Simulation summary

hybrid DFT (HSE06) run on Ag2SnSe2S (Cmc21, no. 36) finished: computed band gap = 0.82 eV
hybrid DFT (HSE06) run on Rh2PdPtO4 (P2/m, no. 10) finished: computed band gap = 0.00 eV
hybrid DFT (HSE06) run on RaMn2N2 (I4/mmm) finished: computed band gap = 1.60 eV
MS1 run on Mg2HfZn3 (P4/mmm, no. 123) finished: computed band gap = 0.00 eV
DFT (r2SCAN) run on SrCaLa2Co (P4/mmm, no. 123) finished: computed band gap = 0.00 eV
DFT (r2SCAN) run on Sc6RhO12 (R-3, no. 148) finished: computed band gap = 0.68 eV
r²SCANh run on Mg2PN3 (Cmc21) finished: computed band gap = 5.10 eV [expt.: band gap = 5.0 eV (powder, diffuse reflectance)]
hybrid DFT (HSE06) run on NbSbO5 (C2/c, no. 15) finished: computed band gap = 3.83 eV
DFT (r2SCAN) run on ScNbRh6 (P-6m2, no. 187) finished: computed band gap = 0.00 eV
r²SCAN+U run on Cs7Fe2O8 (P21/c, no. 14) finished: computed band gap = 0.42 eV
r²SCAN+rVV10 run on K4Cu3Br10 (I4/mmm, no. 139) finished: computed band gap = 0.00 eV
SCAN run on cesium cyanide (CsCN) (R3m, no. 160) finished: computed band gap = 5.14 eV
evGW0 run on Al2Si2O7 (C2/c, no. 15) finished: computed band gap = 9.21 eV
rMS-RPBEl run on In5B3As5Sb3 (R3m) finished: computed band gap = 0.00 eV
hybrid DFT (HSE06) run on Cs2La2Ti3O10 (Fmm2, no. 42) finished: computed band gap = 3.54 eV
hybrid DFT (HSE06) run on Rb2CrBr4Cl2 (Cmme) finished: computed band gap = 0.29 eV